Calculated properties

PBE+D2 gives the iron aluminum fluoride FeAlF₅ (No. 71) a maximum spin magnetic moment on a single atom of 3.337 μ_B.
SCAN predicts that a neutral Sb vacancy (site 1 of 2) in Al6PAs3Sb2 (Pmm2) (24-atom cell) has a maximum spin magnetic moment on a single atom of 0.064 μ_B.
PBEsol gives YCrO3 (Pnma) (remark: not the ground state) a maximum spin magnetic moment on a single atom of 2.319 μ_B. Experimentally, it has an ordered moment of 2.45 μB (for Cr, at 12 K, by neutron diffraction, on a powder).
PBE+U predicts that the titanium bismuth iron oxide TiBiFe₂O₆ (No. 146) (-1.6% uniaxial strain along [0001]) has a maximum spin magnetic moment on a single atom of 4.045 μ_B.
PBEsol gives KVF3 (Pm-3m) (on the lattice of KMgF3) a maximum spin magnetic moment on a single atom of 2.540 μ_B.
r2SCAN gives V₄Ni₂O₉F₃ (No. 38) a maximum spin magnetic moment on a single atom of 1.640 μ_B.
PBEsol predicts that rutile manganese difluoride (No. 136) has a maximum spin magnetic moment on a single atom of 4.416 μ_B. Experiment gives MnF2 (P42/mnm) an ordered moment of 5 μB (rutile, for Mn).
r2SCAN gives O(F) in cubic strontium difluoride (No. 225) (1 in 16) (remark: doubtful) a maximum spin magnetic moment on a single atom of 0.737 μ_B.
PBE+U gives K2EuSb5 (Cmc21) a maximum spin magnetic moment on a single atom of 6.750 μ_B.
HSEsol predicts that the titanium bismuth ruthenium oxide TiBiRu₂O₆ (No. 146) has a maximum spin magnetic moment on a single atom of 0.725 μ_B.
PBEsol gives the manganese tin tantalum oxide MnSnTa₂O₈ (No. 12) (spins alternating (110) planes) a maximum spin magnetic moment on a single atom of 4.409 μ_B and an energy relative to the FM-initialized state of -4.93 meV per Mn atom.
HSE03 gives ordered EuSe₀.₂₅S₀.₂₅Te₀.₅ (No. 123) (1 + 1 superlattice) a maximum spin magnetic moment on a single atom of 6.715 μ_B.
PBE+U gives CuZnCr4O8 (F-43m) a maximum spin magnetic moment on a single atom of 2.950 μ_B.
r2SCAN predicts that the tungsten chromium oxide WCrO₄ (No. 113) (+1.5% biaxial strain in the (110) plane) has a maximum spin magnetic moment on a single atom of 2.278 μ_B.
r2SCAN gives Cs2RbCrF6 (Fm-3m) a maximum spin magnetic moment on a single atom of 2.870 μ_B.
RPBE predicts that CoFe intermetallic (No. 187) (remark: doubtful) has a maximum spin magnetic moment on a single atom of 1.462 μ_B. Experimentally, CoFe (Pm-3m) has an ordered moment of 2.9 μB (for Fe, ordered alloy, neutron diffraction and magnetometer).
PBEsol predicts that the titanium vanadium oxide Ti₃VO₈ (No. 186) has a maximum spin magnetic moment on a single atom of 0.635 μ_B and an energy difference ΔE relative to Cmmm (form 1) of 83.39 meV/atom.
PBEsol predicts that the scandium bismuth iron oxide Sc₂BiFeO₆ (No. 8) (+1% biaxial strain in the (001) plane) has a maximum spin magnetic moment on a single atom of 3.829 μ_B, a ΔE vs. the undeformed cell of 0.586 meV/atom and a mean biaxial stress (tension positive) of 0.792 GPa.
r2SCAN predicts that V₃BiO₄F₆ (No. 139) has a maximum spin magnetic moment on a single atom of 1.770 μ_B.
PBEsol predicts that a (001) film of strontia (SrO) (about 13 Å thick, with Co for the outermost Sr) has a maximum spin magnetic moment on a single atom of 2.467 μ_B.
MS2 gives a sheet of NiClBr (two layers, turned 180°, Cl over Br) a maximum spin magnetic moment on a single atom of 1.587 μ_B.
PBE+U predicts that the strontium europium bismuth antimonide SrEu₂BiSb₄ (No. 140) has a maximum spin magnetic moment on a single atom of 6.750 μ_B.
PBE predicts that Pb₂FeAsO₆ (No. 225) (at 5 GPa) has a maximum spin magnetic moment on a single atom of 4.069 μ_B.
PBE gives NiAs-type manganese(II) selenide a maximum spin magnetic moment on a single atom of 4.052 μ_B.